According to r²SCAN+rVV10 with HSE06 band edges, a P antisite on the Cd site (P_Cd) in chalcopyrite cadmium tin phosphide (at the defect's most favorable μ limit) has a formation energy with Fermi level at valence band top (charge +3) of 1.03 eV, a formation energy with Fermi level at valence band top (charge +2) of 1.08 eV, a formation energy with Fermi level at valence band top (charge +1) of 1.35 eV, a formation energy with Fermi level at valence band top (charge 0) of 2.37 eV and a formation energy with Fermi level at valence band top (charge -1) of 3.52 eV. At the r²SCAN+rVV10 level, rhombohedral yttrium oxychloride shows a formation energy of -3.50 eV/atom. In the lab, YOCl (P4/nmm) shows a formation enthalpy of -1005 kJ/mol (powder, 298 K, solution calorimetry in 4 N HCl). According to HSE06, Ga-site Ca paired with a Li interstitial (Ca_Ga–Liᵢ) in beta-gallium oxide (C2/m, no. 12) has a net spin moment (charge +1) of 1 μB and a net spin moment (charge 0) of 0 μB. According to r²SCAN+rVV10, Mo1 Te4 W1 (P-6m2, no. 187) has a hole mass (in the ab plane) of 0.78 m_e and a hole mass (along c) of 2.2 m_e. At the G₀W₀@r²SCAN (with r²SCAN's spin-orbit coupling added) level, Cd2RuCl6 (C2/m) shows a calculated least direct gap by G0W0 with spin-orbit coupling of 3.17 eV and a calculated excess of the least direct gap over the band gap by G0W0 with spin-orbit coupling of 0.08 eV. According to LDA, Bi2 In1 O4 Sc3 (Amm2, no. 38) (remark: doubtful: the cell and its end members may not have kept one structure) has an energy of mixing from Sc2BiO2 and In2BiO2 in the I4/mmm structure of -5.525 meV/atom. According to r2SCAN, In7 Mg2 (P-31m, no. 162) has a volume of 25.0 Å³/atom. According to r²SCAN+rVV10, a SrF₂(111)/monolayer SnS₂ stack (remark: this method missed its lab check) has a static permittivity of the film's bulk crystal along the normal of 6.49 and an electronic permittivity of the film's bulk crystal along the normal of 2.18. At the HSE06 level, perovskite rubidium manganese fluoride (Pm-3m, no. 221) shows a sizes of the largest moments within atomic spheres (Mn) of 4.27 μB. According to r2SCAN, Ti3TaAl2N2 (P3m1) has a states at Fermi level with spin-orbit coupling of 0.39 per eV per atom and a cohesive energy with spin-orbit coupling of 5.94 eV/atom. At the r²SCAN+rVV10 level, Br2 Si1 Y2 (P-3m1, no. 164) shows a field gradient Vzz (Y) of 1.08 ×10²¹ V/m², a field gradient's asymmetry (Y) of 0.00, a field gradient Vzz (Si) of -0.30 ×10²¹ V/m², a field gradient's asymmetry (Si) of 0.00, a field gradient Vzz (Br) of -1.89 ×10²¹ V/m² and a field gradient's asymmetry (Br) of 0.00. According to HSE06, K1 Nb1 O4 Rb2 (I-42m, no. 121) has a calculated smallest direct gap of 4.831 eV and a hole mass (harmonic mean over directions) of 3.144 m_e.